crystal; space group; system; theory; remark; result; measured
beta-silver bismuth selenide; -; -; hybrid DFT (HSE06); -; "computed minimum vertical gap between the valence and conduction bands 1.44 eV; crystal density 7.91 g/cc"; AgBiSe2 (P-3m1): density = 7.95 g/cm³ (300 K, X-ray density)
trigonal Cl6Mg3Tl2; No. 164; -; r2SCAN+rVV10; -; magnetic moment 0.00 μ_B/atom; -
Sc4Bi3Sb; Pm-3m; -; DFT (PBEsol); doubtful: the k-mesh, or the interpolation on it, may be too coarse; "average linear CTE at 300 K 11.96 ppm/K; average Grüneisen parameter at 300 K 1.544"; -
tetragonal AsIn4P3; No. 115; -; PET-MAD-S 1.6 (machine-learned potential); -; ΔH_f -0.37 eV/atom; -
Gd2Cu2InH2; P4/mbm; -; DFT (r2SCAN); -; "crystal density 8.35 g/cc; cohesive energy of the solid 3.73 eV/atom; electronic density of states at the Fermi level N(E_F) 0.305 per eV per atom"; -
RaCeO3; Pm-3m; -; DFT (r2SCAN); -; ΔH_f -3.36 eV/atom; -
trigonal As2LiMgY; No. 156; -; hybrid DFT (HSE06); -; magnetic moment 0.00 μ_B/atom; -
trigonal HgSe2Zn; No. 156; -; DFT (PBEsol); -; "crystal density 6.881 g/cc; average nearest-neighbor distance ⟨d_NN⟩ 2.503 Å; unit-cell parameter a 4.145 Å; c lattice constant 6.876 Å; avg. NN distance at the Se site (4 neighbors) 2.556 Å"; -
cubic niobium nitride (NbN); No. 221; -; DFT (r2SCAN); -; volume 12.7 A^3/atom; NbN (Fm-3m): volume = 10.57 Å³/atom (diffraction)
KCuTe; P63/mmc; -; DD-r2SCANH with spin-orbit coupling; -; computed band-gap energy 1.92 eV; -
orthorhombic AlCuV; No. 74; -; DFT (r2SCAN); -; magnetic moment 0.00 μ_B/atom; -
MoWC2; P-6m2; on the lattice of TaWC2; WC; -; density of states within about 0.2 eV of the Fermi energy 0.184 states/eV per atom; -
SrSbS2I; P212121; -; r2SCAN+rVV10; -; ΔH_f -1.22 eV/atom; -
Hf2Cr3Re; P63/mmc; -; DFT (r2SCAN); -; "shear modulus G 74 GPa; Young's modulus E 192 GPa"; -
ZrVGe; I4/mmm; -; DFT (r2SCAN); -; "crystal density 6.94 g/cc; formation energy with respect to competing phases -87 meV atom⁻¹; cohesive energy of the solid 5.50 eV/atom; electronic density of states at the Fermi level N(E_F) 0.34 per eV per atom"; -
TiN: the TiN(001) surface with 1 N, 1 Si and 1 Ti added, structure 2f2491; -; -; DFT (r2SCAN); -; net change in energy since the start -3.93 eV; -
tetragonal CoF6LiNi; No. 102; -; DFT (r2SCAN); -; volume 10.5 A^3/atom; -
WNi4; I4/m; -; DFT (r2SCAN); -; electron velocity at the Fermi level 2.28 10⁵ m/s; -
LiMgCuSi2; I-4m2; -; DFT (r2SCAN); -; "crystal density 3.26 g/cc; formation energy with respect to competing phases 133 meV atom⁻¹; cohesive energy of the solid 3.37 eV/atom; electronic density of states at the Fermi level N(E_F) 0.27 per eV per atom"; -
rhombohedral Cd3O5Sr2; No. 160; start: r²SCAN; derived from G₀W₀@r2SCAN; -; computed absolute offset of the G₀W₀ energy gap E_g from 2.3 eV 0.14 eV; -
cubic Br2Lu; No. 225; -; DFT (PBEsol); -; lowest zone-centre optic mode frequency (negative when imaginary) 110.5 cm-1; -
rhombohedral CMoTi; No. 160; cell parameters taken from TiTaC; DFT (PBE); -; "density of states within about 0.2 eV of the Fermi energy 0.739 states/eV per atom; average Fermi velocity 2.454 10⁵ m/s"; -
tetragonal BrH2ISr2; No. 99; -; r2SCAN+rVV10; -; "dn_avg/dP 23.72 10⁻³ per GPa; maximum stress-optic coefficient 8.11 per TPa; maximum M_2 (longitudinal acoustic mode) 37.7 10⁻¹⁵ s³/kg; highest value of the Brillouin figure n⁷p²/(ρv) 299.6 10⁻⁹ m² s/kg"; -
LuNi2Ga2; I4/mmm; -; DFT (r2SCAN); -; volume 15.6 A^3/atom; -